Calculated properties

Formula; Space group; Case; measured; Method; Remark; Result
ReCl6; No. 148; -; -; r2SCAN+rVV10; -; "Pugh's ratio B/G 1.71; longitudinal speed of sound 2.84 km/s; transverse sound velocity 1.63 km/s; mean acoustic wave velocity 1.81 km/s; T_Debye 187 K; κL,min 0.41 W/(m K)"
BaCaZn2Sn2; No. 44; -; -; r2SCAN; -; DOS near EF (about ±0.4 eV) 0.246 states/eV per atom
Y2SiO5(10-1)/SnO2(110) junction; -; -; -; r2SCAN+rVV10; -; "ideal work of separation 1.41 J/m²; minimum interfacial distance 2.02 Å; interface dipole potential -0.91 eV"
CsYZnSe3; No. 63; at T = 600 K; -; r2SCAN+rVV10; -; "κL ∥ a (within one 100 nm grain) 1.1 W/(m K); intragranular κ_lat along the b axis (grain size 100 nm) 0.35 W/(m K); c-axis lattice thermal conductivity of a single 100 nm grain 0.74 W/(m K)"
alpha-PtO2; No. 164; -; -; r2SCAN with spin–orbit coupling; -; undoped Seebeck coefficient at 900 K in the density-of-states scattering model -629 μV/K
V23C6; No. 225; -; -; r2SCAN; -; "C11 370 GPa; C12 172 GPa; C44 122 GPa"
KAgCrBr6; No. 149; -; -; r2SCAN+U+rVV10; -; "zz component of the Br electric-field-gradient tensor in its principal axis system -24.6 ×10²¹ V/m²; quadrupole asymmetry parameter for bromine 0.57; absolute value of eQV_zz/h at the bromine nucleus 183 MHz; position of the highest-frequency peak in the bromine NQR spectrum 96.5 MHz"
CsSbO3; No. 148; -; -; HSE06; -; calculated Eg (direct) 4.57 eV
VMnFeGa; No. 215; -; VMnFeGa (alloy, disordered L2_1-type Heusler, Fe/Mn mixed 50:50, Fm-3m): saturation moment per atom 0.23 μB (5 K, isothermal magnetization); r2SCAN; doubtful: the run may have ended in a false, metastable or unconverged electronic or spin state; total magnetic moment per atom 1.09 μB/atom
Zr3Te(110) deposited on AlAs(110); -; -; -; r2SCAN+rVV10 with HSE06 band edges; this method failed a lab check: a barrier's change between two metals on one substrate; "n-type Schottky barrier height 0.413 eV; p-type Schottky barrier height 1.57 eV"
FeSi-type ZrSb; -; -; -; r2SCAN+rVV10; -; B0 113 GPa
Zr6TaSbO17; No. 46; -; -; HSE06; -; calculated bandgap 4.29 eV
CuAsO4; No. 109; -; -; r2SCAN; -; calculated bandgap 0.39 eV
Lu3Ge4; No. 63; -; -; r2SCAN; -; D(EF) 0.25 per eV per atom
ScPtSi; No. 62; (101) surface; -; r2SCAN; -; work function Φ 3.55 eV
Rb2ScInBr6; No. 148; -; -; r2SCAN+rVV10 shifted to the HSE06 gap; -; "n(0) 1.92; ε_inf 3.68; n(589 nm) 2.01; birefringence in the long-wavelength limit 0.043; birefringence at 589 nm 0.048; Abbe number Vd 12"
W2Ru3Cu3; Amm2; -; -; r2SCAN+SOC; -; heat of formation 0.16 eV/atom
MgHfRhIn; No. 99; -; -; r2SCAN; -; D(EF) 0.33 per eV per atom
Y6SbTe5; C2/m; -; -; r2SCAN+rVV10; -; D(EF) 0.50 per eV per atom
melt-quenched amorphous HfO2–Sc2O3–SrO (60 mol% HfO2, 17.6 mol% Sc2O3, 22.4 mol% SrO); -; -; -; r2SCAN; a learned potential made the glass; static relative permittivity εr 17.106
Rb2Pb2BiSb; P3m1; 121Sb Mössbauer spectrum; -; r2SCAN+rVV10; -; "antimony isomer shift referenced to InSb -0.47 mm/s; Sb Mössbauer quadrupole coupling constant e²qQ 6.63 mm/s; zz component of the Sb electric-field-gradient tensor in its principal axis system -15.1 ×10²¹ V/m²; quadrupole asymmetry parameter for antimony 0.00"
Na3LiTeO5; No. 2; -; -; r2SCAN; -; electron effective mass m* 0.50 m_0
Zr6Ga2Al; P-62m; -; -; r2SCAN-L; -; heat of formation -0.40 eV/atom
La5Ge2Sb; No. 140; antimony-121 Mössbauer spectra; -; r2SCAN; -; "antimony isomer shift referenced to InSb 1.36 mm/s; Sb Mössbauer quadrupole coupling constant e²qQ -0.31 mm/s; zz component of the Sb electric-field-gradient tensor in its principal axis system 0.71 ×10²¹ V/m²; quadrupole asymmetry parameter for antimony 0.00"